In experiments on Ca2NH (Fd-3m), the volume is 16.28 Å³/atom (293 K, diffraction). When dicalcium nitride hydride (R3m, rhombohedral) is calculated with r2SCAN meta-GGA, the atomic volume is 16.4 Å³/atom.

When Sc2LaAl9 (R-3m, rhombohedral) is calculated with r2SCAN meta-GGA, the atomic volume is 18.8 Å³/atom.

We ran r2SCAN meta-GGA on Li3Mg2NbO6 (Fddd, orthorhombic) and found that its atomic volume is 9.2 Å³/atom.

Experiment gives Hg3Se2Br2 (C2/m) a volume of 28.79 Å³/atom (diffraction). We ran HSE06 hybrid DFT on Hg3Se2Br2 (C2/m) and found that its atomic volume is 31.7 Å³/atom.

We ran r2SCAN+U on BaBe2VF8 (R-3) and found that its atomic volume is 12.2 Å³/atom.

We ran r2SCAN+U on BaCo2(P2O7)2 (P-1, triclinic) and found that its atomic volume is 13.3 Å³/atom.

When SrSbTe2F (P4/nmm, tetragonal) is calculated with r2SCAN+rVV10, the atomic volume is 28.2 Å³/atom.

When In3BP2Sb2 (Cm, monoclinic) is calculated with DFT (PBEsol), the atomic volume is 25.2 Å³/atom.

We ran r2SCAN meta-GGA on ScNi2Pd4 (Cmmm, orthorhombic) and found that its atomic volume is 14.2 Å³/atom.

When Y3ScHf4Ag4 (Cm, monoclinic) is calculated with r2SCAN meta-GGA, the atomic volume is 22.6 Å³/atom.

When LiCdSb (F-43m, cubic) is calculated with r2SCAN+rVV10, the atomic volume is 24.5 Å³/atom.

In the lab, unstrained LaCoO3 (Pm-3m) shows a volume of 11.15 Å³/atom (diffraction). We ran MS2 on LaCoO3 (R-3c) (+1% biaxial strain in the (0001) plane) and found that its atomic volume is 11.1 Å³/atom.

When Ag5Li3 (P4/mmm, tetragonal) (at 3 GPa) is calculated with PET-MAD-S 1.6 (machine-learned potential), the atomic volume is 16.5 Å³/atom.

We ran r2SCAN meta-GGA on Mg2Zr (C2/m) and found that its atomic volume is 22.4 Å³/atom.

We ran MACE-MPA-0 (machine-learned potential) on In3ScO6 (R-3, rhombohedral) and found that its atomic volume is 13.3 Å³/atom.

We ran r2SCAN meta-GGA on PbGeF6 (R-3) and found that its atomic volume is 14.8 Å³/atom.

We ran DFT (PBEsol) on Li2AgAuZrS4 (I222, orthorhombic) and found that its atomic volume is 21.4 Å³/atom.

We ran r2SCAN+D3(BJ)-ATM on TaHf2Mo3Al2 (C2, monoclinic) and found that its atomic volume is 16.9 Å³/atom.

When Ni29Al5P5 (Pmmm, orthorhombic) is calculated with r2SCAN meta-GGA, the atomic volume is 11.1 Å³/atom.

We ran r2SCAN meta-GGA on Cs2PbCl5Br (I4mm, tetragonal) and found that its atomic volume is 33.5 Å³/atom.

When Cs2PdHg2H4 (I4/mmm, tetragonal) is calculated with r2SCAN meta-GGA, the atomic volume is 24.3 Å³/atom.

We ran r2SCAN meta-GGA on Cu4Ti3O8 (P2/m, monoclinic) and found that its atomic volume is 11.9 Å³/atom.

We ran r2SCAN meta-GGA on BaSrPb6 (R3m, rhombohedral) and found that its atomic volume is 33.3 Å³/atom.

Measurements on Ca4Cu3Zn2P5 (P63/mmc) find a volume of 18.72 Å³/atom (diffraction). We ran r2SCAN meta-GGA on Ca4Cu3Zn2P5 (P63/mmc) and found that its atomic volume is 18.6 Å³/atom.

We ran r2SCAN meta-GGA on CaRh5As3 (Cmcm, orthorhombic) and found that its atomic volume is 17.1 Å³/atom.

When Hf4ZrSnN8 (Amm2) is calculated with SevenNet-l3i5 (machine-learned potential), the atomic volume is 12.2 Å³/atom.

When La3Cu4Zn2 (C2/m, monoclinic) is calculated with r2SCAN meta-GGA, the atomic volume is 21.3 Å³/atom.

When SrCu3O4 (P4/mmm, tetragonal) is calculated with DFT (PBEsol) (remark: doubtful), the atomic volume is 13.2 Å³/atom.

We ran r2SCAN meta-GGA on BeSi34B2C36 (Cm, monoclinic) and found that its atomic volume is 10.1 Å³/atom.

We ran r2SCAN meta-GGA on ZnAlPSe (Pmm2, orthorhombic) and found that its atomic volume is 21.5 Å³/atom.

We ran DFT (PBEsol) on Mo2RuNi (P4/mmm, tetragonal) and found that its atomic volume is 13.5 Å³/atom.

We ran DFT (PBEsol) on Na2SrS2 (P-3m1, trigonal) and found that its atomic volume is 24.2 Å³/atom.